Computed values

Crystal	Symmetry	System	Functional	Result	measured
cubic double perovskite NbYBa2O6	-	-	DFT (r2SCAN)	G-modulus 85 GPa; E 214 GPa	Young's modulus = 217 GPa (nanoindentation)
hexagonal In2TlLa3Li3	P-62m	-	DFT (r2SCAN)	formation enthalpy -0.43 eV per atom	-
hexagonal HfRh2Si	P6_3/mmc	-	DFT (PBE)	bulk modulus K 194 GPa	-
rhombohedral ordered AlP0.2As0.8	R3m	(11-20) facet, 4.0 Å thick	hybrid DFT (HSE06)	surface EA 3.48 eV	-